Computed values

Crystal	Symmetry	Case	Functional	Remark	Result	experiment
HfAu3	I4/mmm	-	DFT (r2SCAN)	-	λ at the reflectance dip 420 nm; reflectance at the dip 37 %	-
Ag2GaBSe4	I-4	antisite Ga on the Ag sublattice, at (0, 0, 0) on Wyckoff site 2a, growth optimized to form this defect	r²SCAN with HSE06 band edges	further charges may be stable	defect formation energy of the +2 charge state for EF at the valence band edge 0.48 eV; defect formation energy of the +1 charge state for EF at the valence band edge 1.52 eV; defect formation energy of the 0 charge state for EF at the valence band edge 2.66 eV	-
Mg2ZnSeS2	Cmc21	Se-site N	r²SCAN with HSE06 band edges	further charges may be stable	ZPL (e⁻ capture at q = 0) 2.89 eV; Franck-Condon shift dFC for capture of an electron by a center of charge 0 2.16 eV; mean phonon energy Eph for capture of an electron by the 0 charge state 18 meV; lower bound to the Huang-Rhys S factor for electron capture at a centre in charge state 0 122.7; classical barrier height Eb for radiationless electron capture at defect charge 0 0.06 eV	-
FrKI2	R-3m	(0001)-plane biaxial strain: +1.5%	BEEF-vdW	-	calculated bandgap energy 3.5 eV	-
B2AsP	I-42d	-	G₀W₀@r²SCAN (with r²SCAN's spin-orbit coupling added)	-	calculated G0W0+SOC direct band gap 2.20 eV; calculated G0W0+SOC direct–fundamental gap difference 0.20 eV	-
Mg2IrPt	P4/mmm	-	DFT (r2SCAN)	-	plasma frequency ωp 6.34 eV; root-mean-square Fermi velocity 8.33 ×10⁵ m/s; product of resistivity and mean free path 11.4 ×10⁻¹⁶ Ω m²; smallest intraband plasma frequency 5.90 eV; largest intraband plasma frequency 6.55 eV; ρ0λ along the best axis 10.5 ×10⁻¹⁶ Ω m²	-
shandite Co3Sn2S2	-	-	BLYP	-	magnetic moment 0.1 μB per atom	net moment = 0.129 μB/atom (roughly, at 2 K, by SQUID magnetometry, on a single crystal)
Mn5ZnGa4	P4/mmm	Ga-site Ge (site 1 of 2), 5% Ge doping	DFT (r2SCAN)	-	mean density of states in a window of roughly ±0.4 eV centred on EF 0.511 states/eV per atom; spin polarisation near the Fermi level -27.06 %; total spin moment per cell 73.69 Bohr magnetons; max. atomic spin moment ms 3.350 Bohr magnetons	-
CuMn5(PO4)6	P1	-	hybrid DFT (HSE06)	-	max abs(m) in Mn atomic spheres 4.26 Bohr magnetons; max abs(m) in Cu atomic spheres 1.17 Bohr magnetons	-
HgGaSSe	R3m	-	r²SCAN+D3(BJ)	-	crystal density 6.663 g/cm3; mean nearest-neighbor separation 2.487 Å; a-axis length 3.728 Å; average distance from the Hg site to its 4 nearest neighbors 2.597 Å	-
CsGeI3	R3m	-	r²SCAN+rVV10, corrected for spin-orbit coupling	-	calculated min. direct gap 0.73 eV	band gap = 1.63 eV
gamma′-trinickel aluminide	Pm-3m	-	DFT-LDA	doubtful: it includes the strain energy of another functional's geometry	enthalpy of formation -0.5 eV atom⁻¹	formation enthalpy = -150.8 kJ/mol (298 K)
ZrCuSi	Pnma	-	DFT (r2SCAN)	-	unscreened Drude plasma frequency ħω_p 3.15 eV; lowest unscreened intraband plasma energy over electric-field directions 2.72 eV; energy of the lowest-lying plasmon 17.87 eV; solar absorptance αs (opaque) 49 %; VLT (10 nm film) 24 %; hyperbolic spectral bandwidth Δ(ħω) 0.00 eV	-
SrMg2Zn2Si2	R-3m	-	DFT (r2SCAN)	-	volume-normalized absorption cross section of a small nanosphere in water (400–700 nm) 11 μm²/μm³; volume-normalized absorption cross section of a small nanosphere in water (700–1350 nm) 7.8 μm²/μm³	-
Cu2GeS3 (copper germanium sulfide)	Cm	Imm2-type ordering	AM05	-	mean density of states in a window of roughly ±0.4 eV centred on EF 0.141 states/eV per atom	-
SrAl2C2	I4/mmm	elements: metals	DFT (r2SCAN)	-	minimum anti-site pair energy 4.75 eV	-
I23 Bi12SiO20(110) on P-4m2 AlGaAs2(100) [zincblende (110)], fit 2	-	-	r²SCAN+rVV10	-	work of separation (WoS) 0.844 J/m2; shortest nearest-neighbour distance across the interface 1.74 Å; potential step due to the interface dipole -0.963 eV	-
CrPaSb2O8	Cmmm	-	hybrid DFT (HSE06)	-	calculated bandgap energy 0.0 eV	-
CaPaCl6	C2/m	-	r²SCAN+rVV10	-	electron effective mass along [101] 2.3 m0	-
ordered Sr0.5Ca0.5GaSi	P63/mmc	-	DFT (r2SCAN)	-	D(EF) 0.41 per eV per atom	-
Mn6GaGe	P-6m2	-	DFT (r2SCAN)	-	CIELAB lightness L* 75; CIELAB a* 1; b* (CIELAB color) 2; C* value in CIELAB color space 2	-
Sb2OSSe	C2/m	sheet, 2 layers thick	rVV10	-	cleaving energy 0.5 J/m2	-
LiCaAs (210) surface	Pnma	-	DFT (r2SCAN)	-	valence band maximum below the vacuum level 4.3 eV	-
Mg2RuGa3	R-3m	-	WC	-	mean density of states in a window of roughly ±0.2 eV centred on EF 0.381 states/eV per atom	-